Computed values

| Crystal | Symmetry | Case | Method | Remark | Result | observed |
|---|---|---|---|---|---|---|
| wurtzite boron phosphide | - | P-site C (C_P), under the most favorable growth conditions for the defect | r2SCAN with HSE06 band edges | - | defect formation energy at mid-gap 1.42 eV | - |
| calcite-type ScBO3 | R-3c | O vacancy | hybrid DFT (HSE06) | further charges may be stable | transition level (0/2+) above Ev 3.67 eV; transition level (0/2+) below Ec 2.63 eV; acceptor level (-/0) above Ev 5.92 eV; acceptor level (-/0) below Ec 0.38 eV; double acceptor level (2-/-) above Ev 6.17 eV; double acceptor level (2-/-) below Ec 0.13 eV | - |
| C₂₀H₁₈FeO | P2₁, monoclinic | - | r2SCAN+rVV10 | - | average QTAIM charge of Fe 0.84 e; average QTAIM charge of C -0.05 e; average QTAIM charge of O -1.07 e | - |
| Nb₄V | R3̄m, rhombohedral | - | DFT-PBEsol | - | wavenumber of the lowest-lying optical phonon at the Brillouin zone centre (negative if imaginary) 137.9 1/cm; 300 K lattice-scattering resistivity in the basal plane 31.23 μΩ cm; phonon-limited resistivity along the c axis at 300 K 27.61 μΩ cm; electron-phonon interaction constant lambda 1.429; electronic mean free path at T = 300 K 1.874 nm | V0.2Nb0.8 (alloy, Im-3m): electron–phonon coupling constant = 0.688 (by McMillan's formula, McMillan formula with mu*=0.13) |
| FeCa₂O₃ | P3̄m1, trigonal | - | RPA@r2SCAN | - | heat of formation -2.58 eV per atom | - |
| Sr₃BSbN₂ | Pnma, orthorhombic | neutral N vacancy (V_N), N-rich limit | r2SCAN+rVV10 | - | defect formation energy 3.39 eV | - |
| Zn4SeS3 | R3m | Se vacancy | r2SCAN with HSE06 band edges | further charges may be stable | transition level (0/2+) above Ev 0.98 eV; transition level (0/2+) below Ec 1.74 eV; transition level (2-/0) above Ev 2.39 eV; transition level (2-/0) below Ec 0.33 eV | - |
| AuPdZrSc | Pmm2, orthorhombic | - | DFT (r2SCAN) | - | 5d orbital population per Au atom (occupied states) 9.5; centre of gravity of the occupied Au 5d states with respect to the Fermi energy -5.25 eV | - |
| HfTi₂CrN₄ | R3m, rhombohedral | - | MACE-MPA-0 (machine-learned potential) | - | K0 248 GPa | - |
| AgGeSbO₅ | C2/c, monoclinic | Mössbauer signal from 121Sb nuclei | DFT (r2SCAN) | - | antimony isomer shift referenced to InSb 8.74 mm/s; nuclear quadrupole coupling constant of antimony 3.30 mm/s; antimony electric field gradient (Vzz) 7.52 ×10²¹ V/m²; EFG asymmetry (Sb) 0.98 | - |
| cubic Ge(100) with a tetragonal LiOH(001) overlayer | - | - | r2SCAN+rVV10 with HSE06 band edges | - | VBO (LiOH − Ge) -2.11 eV; CBO (LiOH − Ge) 3.41 eV | - |
| La4MgW8O27 | P-3c1 | - | DFT (r2SCAN) | - | mean atomic volume 13.2 Å³ per atom | - |
| holmium tritelluride | Cmcm, orthorhombic | - | r2SCAN+D4 | - | exfoliation energy 19.5 meV/Å^2; exfoliation energy without dispersion correction 6.11 meV/Å^2 | - |
| bismuth scandate | P2₁/c, monoclinic | - | DFT (r2SCAN) | - | B/G 1.72; speed of sound (longitudinal) 4.52 km/s; speed of sound (transverse waves) 2.59 km/s; vm 2.87 km/s; Debye temperature 355 K; minimum lattice thermal conductivity 0.93 W/(m K) | - |
| hexagonal TaS₂(0001) deposited on trigonal Ta₂C(011̄1), fit 2 | - | - | r2SCAN+rVV10 | - | W_sep 2.12 J/m²; d_min (film–substrate) 2.45 angstrom; work function difference (TaS₂ minus Ta₂C) 1.56 eV | - |
| LaNiO4 | P-1 | -1% uniaxial strain along [001] | PET-OMat-S (machine-learned potential) | without LO-TO splitting | highest optical phonon frequency at Γ 817 1/cm | - |